Q: What does r2SCAN+rVV10 give for Mg4Bi3 [I-43d, no. 220]?
A: The formation energy is -0.22 eV per atom.

Q: What does r²SCAN give for PdIn2Sn2 [I41/amd]?
A: The formation energy is -0.13 eV per atom.

Q: What does LDA give for SbTeI [C2/m, no. 12]?
A: The formation energy is -0.21 eV per atom.
Experiment gives SbTeI (C2/m) a formation enthalpy of -55.9 kJ/mol (at 298 K, by electromotive force measurements).

Task: estimate the r2SCAN+U result for LaCu7O12 [Im-3, no. 204].
Answer: formation energy -0.98 eV per atom

Task: estimate the r2SCAN+D3(BJ) result for RbK4AuBi2 [R-3m, no. 166] (remark: doubtful: it includes the strain energy of another functional's geometry).
Answer: formation energy -0.54 eV per atom

Q: What does r²SCAN give for LaY2GaC [P4/mmm]?
A: The formation energy is -0.48 eV per atom.

Task: estimate the LDA result for CoNi2In3 [P-3m1, no. 164] (remark: doubtful: it includes the strain energy of another functional's geometry).
Answer: formation energy -0.01 eV per atom

Q: What does HSE give for Y3Sc2Al3O12 garnet?
A: The formation energy is -3.56 eV per atom.

Q: What does r2SCAN+U give for NdIG (Nd3Fe5O12)?
A: The formation energy is -2.53 eV per atom.

Task: estimate the r²SCAN result for PbSc2O4 [Pnma, no. 62].
Answer: formation energy -3.03 eV per atom

Task: estimate the r²SCAN result for SmSbO4 [P2_1/c, no. 14].
Answer: formation energy -2.58 eV per atom

Q: What does SevenNet-l3i5 (machine-learned potential) give for BaLaCuS2Se [Cmcm]?
A: The formation energy is -1.70 eV per atom.